First-principles data

HfZrS2Se2 (Cm), +3% uniaxial strain along [010]
functional: optB88-vdW
cell volume per atom: 24 Å3/atom

VF₅ (vanadium(V) fluoride) (Cc), 2 GPa
functional: LDA
cell volume per atom: 11 Å3/atom
experiment: VF5 (Pnma) at ambient pressure: volume = 14.16 Å³/atom (diffraction)

TaWCo3Al3 (Pmm2)
functional: MACE-MPA-0 (machine-learned potential)
cell volume per atom: 14 Å3/atom

Pd₅B₂ (C2/c)
functional: PBEsol
cell volume per atom: 12 Å3/atom
experiment: volume = 12.29 Å³/atom (diffraction)

RuPt₂AgAl₄ (Pmmm)
functional: PBEsol
cell volume per atom: 14 Å3/atom

RhPdPt₂ (R3̄m)
functional: r2SCAN
cell volume per atom: 15 Å3/atom

Cd₅STe₄ (Imm2)
functional: r2SCAN
cell volume per atom: 33 Å3/atom

SiO₂ (silicon(IV) oxide) (I4₁/amd), +0.5% [100] uniaxial strain
functional: PBEsol
cell volume per atom: 20 Å3/atom
experiment: unstrained SiO2 (P3221): volume = 12.55 Å³/atom (diffraction)

Sc₄Mn₂Fe₂Si₃Ge (Pm), (4,4) superlattice
functional: PET-OMat-S (machine-learned potential)
cell volume per atom: 16 Å3/atom

Zn₆Se₅S (P31m)
functional: PET-MAD-S 1.6 (machine-learned potential)
cell volume per atom: 22 Å3/atom

AgMnFeO₄ (P2/c)
functional: r2SCAN+U
cell volume per atom: 13 Å3/atom

Al₈AsN₇ (F4̄3m)
functional: SCAN+rVV10
cell volume per atom: 12 Å3/atom

BaLa(BO₃)₂ (R3̄)
functional: r2SCAN
cell volume per atom: 16 Å3/atom

Ce₂Rh₁₅Si₇ (Pm3̄m)
functional: r2SCAN
cell volume per atom: 14 Å3/atom
experiment: volume = 14.28 Å³/atom (293 K, diffraction)

Zr₃CoBi (P2₁/m)
functional: PBEsol
cell volume per atom: 21 Å3/atom

Sb₄Se₄Br₃Cl (P3m1)
functional: HSE06+D3
cell volume per atom: 30 Å3/atom

CuMgVO4 (Cmcm)
functional: r2SCAN
cell volume per atom: 11 Å3/atom

BaCuSbTe₃ (P2₁/m)
functional: SevenNet-0 (machine-learned potential)
cell volume per atom: 34 Å3/atom

Na₂Co₂F₇ (C2/m)
functional: r2SCAN+U
cell volume per atom: 12 Å3/atom

TlWBr₆ (C2/c)
functional: r2SCAN+U+rVV10
cell volume per atom: 32 Å3/atom

Ag₂ZrCl₆ (R3̄), biaxial ε∥ = +1%, (0001) plane
functional: LDA
cell volume per atom: 23 Å3/atom

Nb2Al (P42/mnm)
functional: r2SCAN
cell volume per atom: 17 Å3/atom

erbium aluminum garnet (Er₃Al₅O₁₂)
functional: r2SCAN
cell volume per atom: 11 Å3/atom
experiment: volume = 10.72 Å³/atom (102 K, diffraction)

6H-CdI2 (P3m1)
functional: r2SCAN+rVV10
cell volume per atom: 36 Å3/atom
experiment: CdI2 (R-3m): volume = 35.47 Å³/atom (diffraction)

Mg₂SiGeAs₄ (I4̄)
functional: WC
cell volume per atom: 24 Å3/atom

CaLaMgWO6 (Pc)
functional: r2SCAN+U
cell volume per atom: 12 Å3/atom

GaB₂NAs₂ (P3m1), 3 GPa
functional: HSE06
cell volume per atom: 13 Å3/atom

Mg₃Zn₄Se₇ (R3m)
functional: PET-MAD-S 1.6 (machine-learned potential)
cell volume per atom: 24 Å3/atom

Zr2SnS6 (P-3m1), -1.2% biaxial strain in the (0001) plane
functional: PET-MAD-S 1.6+D3(BJ) (machine-learned potential)
cell volume per atom: 22 Å3/atom

Hf₄NbS₈Te₂ (P3m1)
functional: r2SCAN+rVV10
cell volume per atom: 23 Å3/atom

C13H6F3I2N (P212121), at 4 GPa
functional: rVV10
remark: doubtful: the cell isn't fully relaxed
cell volume per atom: 11 Å3/atom
experiment: C13H6F3I2N (P212121) at ambient pressure: volume = 13.91 Å³/atom (120 K, diffraction)

G-phase Ta6Fe16Si7 (Fm-3m)
functional: r2SCAN
cell volume per atom: 13 Å3/atom